Computed values

When B$_4$NP$_2$As (Pmm2, no. 25) is calculated with PET-OMAD-S (machine-learned potential) (remark: without LO-TO splitting), the highest phonon wavenumber at q = 0 (without LO–TO splitting) is 878 1/cm.
As measured, In2Se3 (3-layer polytype, R3m) has a highest zone-centre phonon of 250 cm⁻¹ (295 K, micro-Raman). When In2Se3 (C2/m) is calculated with r2SCAN+rVV10 (remark: without LO-TO splitting), the highest phonon wavenumber at q = 0 (without LO–TO splitting) is 213 1/cm.
We ran MACE-MPA-0 (machine-learned potential) on Sr6Ga2O (Fm-3m) (remark: without LO-TO splitting) and found that its highest phonon wavenumber at q = 0 (without LO–TO splitting) is 220 1/cm.
We ran r²SCAN on monoclinic potassium lutetium double tungstate (remark: without LO-TO splitting) and found that its highest phonon wavenumber at q = 0 (without LO–TO splitting) is 941 1/cm.
We ran r2SCAN+U on Zn$_2$NiTa$_2$O$_8$ (C2/c, no. 15) (remark: without LO-TO splitting) and found that its highest phonon wavenumber at q = 0 (without LO–TO splitting) is 857 1/cm.
When NbAg$_4$ (I4/m, no. 87) is calculated with GGA-PBEsol (remark: without LO-TO splitting), the highest phonon wavenumber at q = 0 (without LO–TO splitting) is 186 1/cm.
We ran r2SCAN+D3(BJ) on AgGeSeS$_2$ (C2/m, no. 12) (remark: without LO-TO splitting) and found that its highest phonon wavenumber at q = 0 (without LO–TO splitting) is 406 1/cm.
When Mn$_2$N (dimanganese nitride) (P6$_3$/mmc, no. 194) is calculated with HISS (remark: without LO-TO splitting), the highest phonon wavenumber at q = 0 (without LO–TO splitting) is 662 1/cm.
When Y2ScAlO6 (R-3) is calculated with PET-OMat-S (machine-learned potential) (remark: without LO-TO splitting), the highest phonon wavenumber at q = 0 (without LO–TO splitting) is 688 1/cm.
When CaLa$_2$Ga$_3$ (P4/mmm, no. 123) is calculated with HISS (remark: without LO-TO splitting), the highest phonon wavenumber at q = 0 (without LO–TO splitting) is 190 1/cm.
When KHC3O2 (P21/c) is calculated with r²SCAN (remark: without LO-TO splitting), the highest phonon wavenumber at q = 0 (without LO–TO splitting) is 3121 1/cm.
When ordered Al$_{0.5}$In$_{1.5}$GeS (C2, no. 5) is calculated with MACE-MPA-0 (machine-learned potential) (remark: without LO-TO splitting), the highest phonon wavenumber at q = 0 (without LO–TO splitting) is 319 1/cm.
We ran r²SCAN on Gd$_3$BiO$_7$ (P$\bar{1}$, no. 2) (remark: without LO-TO splitting) and found that its highest phonon wavenumber at q = 0 (without LO–TO splitting) is 666 1/cm.
We ran PET-MAD-S 1.6 (machine-learned potential) on GaAl$_3$N$_3$P (Cm, no. 8) ((010) in-plane biaxial strain of -1.5%) (remark: without LO-TO splitting) and found that its highest phonon wavenumber at q = 0 (without LO–TO splitting) is 686 1/cm.
We ran rVV10 on C6H17BiN2O5 (P-1) (remark: without LO-TO splitting) and found that its highest phonon wavenumber at q = 0 (without LO–TO splitting) is 3115 1/cm.
When CaS2 (Cmcm) is calculated with HSE (remark: without LO-TO splitting), the highest phonon wavenumber at q = 0 (without LO–TO splitting) is 495 1/cm.
When Sc$_2$InYN$_4$ (P2/m, no. 10) is calculated with r²SCAN (remark: without LO-TO splitting), the highest phonon wavenumber at q = 0 (without LO–TO splitting) is 626 1/cm.
When Au$_2$Sb$_3$ (P6$_3$/mmc, no. 194) is calculated with r²SCAN (remark: without LO-TO splitting), the highest phonon wavenumber at q = 0 (without LO–TO splitting) is 119 1/cm.
We ran r2SCAN+U+rVV10 on NiRe$_2$O$_8$ (nickel(II) perrhenate) (C2/m, no. 12) (remark: without LO-TO splitting) and found that its highest phonon wavenumber at q = 0 (without LO–TO splitting) is 1040 1/cm.
We ran GGA-PBEsol on ordered Zn$_{0.5}$Hg$_{0.5}$O (C2/c, no. 15) ((001) in-plane biaxial strain of -1.5%) (remark: without LO-TO splitting) and found that its highest phonon wavenumber at q = 0 (without LO–TO splitting) is 613 1/cm.
When CsO$_2$I (C2/c, no. 15) is calculated with GGA-PBEsol (remark: without LO-TO splitting), the highest phonon wavenumber at q = 0 (without LO–TO splitting) is 668 1/cm.
We ran PET-MAD-S 1.6 (machine-learned potential) on SrRhGa$_6$ (P4/mmm, no. 123) (remark: without LO-TO splitting) and found that its highest phonon wavenumber at q = 0 (without LO–TO splitting) is 239 1/cm.
We ran GGA-PBEsol on InAl3P3N (P3m1) (remark: without LO-TO splitting) and found that its highest phonon wavenumber at q = 0 (without LO–TO splitting) is 692 1/cm.
When Sc$_2$Se (P4/nmm, no. 129) (keeping the Sc$_2$S lattice) is calculated with GGA-PBEsol (remark: without LO-TO splitting), the highest phonon wavenumber at q = 0 (without LO–TO splitting) is 295 1/cm.